First-principles data

r2SCAN meta-GGA run on FeNi4Rh (space group Amm2, #38) finished: local magnetic moment on Fe = 3.16 μ_B, local magnetic moment on Rh = 0.81 μ_B
r2SCAN meta-GGA run on CrFe2Ru (space group P4/mmm, #123) finished: local magnetic moment on Cr = -2.90 μ_B, local magnetic moment on Fe = 2.86 μ_B, local magnetic moment on Ru = 0.81 μ_B
r2SCAN meta-GGA run on Fe14NiRh (space group Cmmm) finished: local magnetic moment on Ni = 1.06 μ_B, local magnetic moment on Rh = 0.93 μ_B
r²SCAN+U run on NaCr(SO4)2 (space group P-3, #147) finished: local magnetic moment on Cr = 2.44 μ_B
r²SCAN+U run on MnTi3V2(PO4)6 (space group R3, #146) finished: local magnetic moment on Mn = -4.13 μ_B
r2SCAN meta-GGA run on Mn3Ir (space group P63/mmc, #194) finished: local magnetic moment on Ir = 0.17 μ_B
r²SCAN+rVV10 run on C10H12Br4Cl2CuN2O (space group P-1, #2) finished: local magnetic moment on Cu = 0.51 μ_B
r2SCAN meta-GGA run on ScMgFe4 (space group F-43m, #216) finished: local magnetic moment on Sc = -0.56 μ_B, local magnetic moment on Mg = -0.18 μ_B, local magnetic moment on Fe = 2.65 μ_B
r2SCAN meta-GGA run on AgPuF6 (space group R-3) finished: local magnetic moment on Ag = -0.11 μ_B, local magnetic moment on Pu = 2.79 μ_B
r²SCAN+U+rVV10 run on KNiInCl6 (space group P312, #149) finished: local magnetic moment on Ni = 1.69 μ_B, local magnetic moment on Cl = 0.04 μ_B
r2SCAN meta-GGA run on GdSc(BO3)2 (space group R-3, #148) finished: local magnetic moment on Gd = 6.88 μ_B
r2SCAN meta-GGA run on Cs2CuHgF6 (space group I4/mmm, #139) finished: local magnetic moment on Cu = 0.74 μ_B
r²SCAN+U+rVV10 run on Mo(SO4)2 (space group P-1) finished: local magnetic moment on Mo = 1.18 μ_B
r²SCAN+U+rVV10 run on Cs2RbTiBr6 (space group Pmmn) finished: local magnetic moment on Ti = 0.88 μ_B
r²SCAN+rVV10 run on Tl2UCl5F (space group Cm, #8) finished: local magnetic moment on U = 1.59 μ_B
r2SCAN meta-GGA run on FeNi5Pd12 (space group Cmmm, #65) finished: local magnetic moment on Fe = 3.49 μ_B
r2SCAN meta-GGA run on Sc3MnPd12 (space group P4/mmm, #123) finished: local magnetic moment on Mn = 4.20 μ_B
r2SCAN meta-GGA run on La2Zn (space group I4/mmm) finished: local magnetic moment on La = 0.21 μ_B, local magnetic moment on Zn = -0.08 μ_B
r²SCAN+U run on BaMg30CoO32 (space group P4/mmm, #123) finished: local magnetic moment on Co = 2.48 μ_B
r²SCAN+U run on Ca2NiRuO6 (space group C2/m, #12) finished: local magnetic moment on Ni = 1.67 μ_B, local magnetic moment on Ru = 1.16 μ_B
r²SCAN+U run on BaNpMoO6 (space group C2) finished: local magnetic moment on Np = 1.31 μ_B, local magnetic moment on Mo = 0.95 μ_B
r2SCAN meta-GGA run on Fe6Co (space group R-3m) finished: local magnetic moment on Co = 1.93 μ_B
r2SCAN meta-GGA run on LaMn3Ge2 (space group P63/mmc, #194) finished: local magnetic moment on La = -0.08 μ_B, local magnetic moment on Ge = -0.08 μ_B
r²SCAN+U run on Rb2NaCrF6 (space group Fm-3m, #225) finished: local magnetic moment on Cr = 2.41 μ_B
r2SCAN meta-GGA run on Fe3Ni3Pt2 (space group Pmmm) finished: local magnetic moment on Pt = 0.37 μ_B
r2SCAN meta-GGA run on CaRh3O4 (space group Pm-3n, #223) finished: local magnetic moment on Rh = 0.22 μ_B, local magnetic moment on O = 0.07 μ_B
r2SCAN meta-GGA run on Ba3Sr3In2Ga (space group P-62m, #189) finished: local magnetic moment on Ba = 0.08 μ_B, local magnetic moment on In = 0.26 μ_B, local magnetic moment on Ga = 0.31 μ_B
r²SCAN+U run on La2NpO6 (space group C2/m) finished: local magnetic moment on Np = 0.99 μ_B
r2SCAN meta-GGA run on Sc4Fe2In5 (space group P2/m, #10) finished: local magnetic moment on Fe = 2.30 μ_B
r2SCAN meta-GGA run on Ni2CoGa (space group I4/mmm, #139) finished: local magnetic moment on Ni = 0.37 μ_B, local magnetic moment on Co = 1.70 μ_B, local magnetic moment on Ga = -0.04 μ_B
r2SCAN meta-GGA run on FeCuSb (space group P4/nmm) finished: local magnetic moment on Fe = 2.82 μ_B, local magnetic moment on Sb = -0.06 μ_B; vs expt.: ordered moment 1.5 μB (for Fe, neutron powder diffraction)
r²SCAN+U run on SrCuZnF6 (space group C2, #5) finished: local magnetic moment on Cu = 0.82 μ_B